Calculated properties

NaC$_{3}$H$_{2}$O$_{3}$N$_{3}$·H$_{2}$O in P-1, no. 2 by r2SCAN+rVV10 => average on-site force constant of Na 59 N/m, average on-site force constant of C 897 N/m, average on-site force constant of O 472 N/m, average on-site force constant of N 740 N/m, average on-site force constant of H 249 N/m
Ti6Ge5 in Ibam, (011) surface, ending in Ge over Ge and Ti and, on the other side, ending in Ge over Ti by DFT-r2SCAN => mean surface excess energy per unit area 1.69 J/m², average of the principal surface stresses (mean of both faces, tension positive) 1.2 N/m
ZnSc4Hf(AsO4)6 in Imm2 by DFT-r2SCAN => modulus of elasticity in shear 70 GPa, E 185 GPa
CsCdAsSe$_{3}$ in P2$_{1}$/c, no. 14, point defect $\mathrm{V_{Se}}$, site 4e, (x, y, z) = (0.21, 0.11, 0.47), μ limit with the lowest defect E$_{form}$ by r2SCAN+rVV10 with HSE06 band edges (remark: further charges may be stable) => E$_{form}$ (E$_{F}$ at midgap) 1.36 eV
Cu$_{2}$CdSiTe$_{2}$Se$_{2}$ in Fmm2, no. 42 by r2SCAN+rVV10 => r.m.s. amplitude of vibration of selenium parallel to the a axis at 298 K 0.106 Å, rms vibrational amplitude of Se in the b direction at 298 K 0.109 Å, rms displacement of Se along c at 298 K 0.111 Å
CeCo5P3 in Pnma by DFT-r2SCAN => distance to the convex hull 0.0 meV per atom, E$_{coh}$ 4.94 eV/atom, ρ 7.86 g cm⁻³
HfSnO$_{3}$ in R-3, no. 148, p-type transport by HSE06 + SOC => (S²σ/τ)_max at room temperature 3.0 ×10¹⁰ W/(m K² s), (S²σ/τ)_max at T = 600 K 8.1 ×10¹⁰ W/(m K² s), (S²σ/τ)_max at T = 900 K 14 ×10¹⁰ W/(m K² s)
Ba3In4Al2 in C2/m by DFT-r2SCAN => resistivity–mean free path product along the worst axis 73.0 ×10⁻¹⁶ Ω m²
4H-stannic sulfide by r2SCAN+rVV10 => phonon free energy at 50 K 39 meV per atom, phonon free energy at 100 K 36 meV per atom, phonon free energy at 200 K 21 meV per atom, phonon free energy at 298 K -5 meV per atom, phonon free energy at 600 K -124 meV per atom, phonon free energy at 1000 K -341 meV per atom
Sc$_{3}$Ir$_{4}$Sn in R-3m, no. 166 by DFT-r2SCAN => zz component of the Sn electric-field-gradient tensor in its principal axis system 1.30 ×10²¹ V/m², EFG asymmetry (Sn) 0.00
trirutile iron(III) tellurate by DFT-HSE06 => largest sphere-integrated Fe moment magnitude 4.06 μ_B [measured: ordered moment 4.19 μB (powder, for Fe, 4.2 K, neutron diffraction)]
Sr$_{2}$H$_{2}$Po in I4/mmm, no. 139 by DFT-r2SCAN => mean Bader charge on strontium atoms 1.47 e, mean Bader charge on hydrogen atoms -0.77 e, mean Bader charge on polonium atoms -1.41 e